Calculated properties

compound, space group, case, method, result, experimental value
tetragonal Bi2 Sn1 Te1, "P4/nmm, tetragonal", -, r2SCAN+rVV10, interband contribution to ε2 at 0.5 eV 95; interband contribution to ε2 at 0.75 eV 59; interband contribution to ε2 at 1 eV 78; interband contribution to ε2 at 1.25 eV 56; interband contribution to ε2 at 1.5 eV 48; interband contribution to ε2 at 2 eV 24, -
rhombohedral Cd1 O6 Rb2 Se2, "R3̄m, rhombohedral", -, DFT (r2SCAN), constant-volume specific heat capacity at 298 K 0.417 J/g·K, -
(0001) C40 niobium disilicide surface, -, slab: large, the study of adsorption in BEEF-vdW (on RPBE's structures), Bayesian error estimate σ for the adsorption energy of hydrogen (BEEF-vdW) 0.08 eV, -
BaMg5Bi4, P-3m1, "K on Ba's site, in the growth that favours it most", r2SCAN+rVV10 with HSE06 band edges, "defect formation energy ΔHD,q (q = 0, EF = EV) 0.28 eV; defect formation energy ΔHD,q (q = -1, EF = EV) 0.29 eV", -
cubic F1 Rb3 Te1, "Pm3̄m, cubic", -, r2SCAN+rVV10, formation energy per atom -1.9 eV per atom, -
tetragonal lanthanum carbide, "I4/mmm, tetragonal", -, HSEsol, cell volume per atom 17 Å^3/atom, volume = 16.95 Å³/atom (diffraction)
La3Al4Si2, C2/m, -, DFT (r2SCAN), La 5d contribution to N(EF) in states per eV per La atom 0.62; La 4f contribution to N(EF) in states per eV per La atom 0.053; Al 3p contribution to N(EF) in states per eV per Al atom 0.16; Si 3p contribution to N(EF) in states per eV per Si atom 0.091, -
orthorhombic Al1 Rh2 Si1, "Cmcm, orthorhombic", -, DFT (r2SCAN), interband contribution to ε2 at 3 eV 9.3; interband contribution to ε2 at 5 eV 8.1, -
ScMgGa2, P4/mmm, -, DFT (r2SCAN), modulus of the magnesium nuclear quadrupole coupling e²Qq/h 2.62 MHz; Mg NQR frequency ν_NQR (highest line) 0.787 MHz; EFG tensor eigenvalue Vzz for Ga -7.17 ×10²¹ V/m²; asymmetry parameter η of the Ga EFG tensor 0.88; modulus of the gallium nuclear quadrupole coupling e²Qq/h 29.6 MHz; Ga NQR frequency ν_NQR (highest line) 16.6 MHz, -
tetragonal Hg1 Li2 Si1 Te4, "I4̄2m, tetragonal", -, strained cells' stresses (r2SCAN), longitudinal elastic constant supplied to AMSET 46 GPa, -
triclinic C₃₆H₂₆N₈, "P1̄, triclinic", -, r2SCAN+rVV10, ΔE(VB1–VB2) 0.40 eV, -
monoclinic Bi1 H1 O6 Se2, "Cc, monoclinic", -, r2SCAN+rVV10, compression modulus 27 GPa, -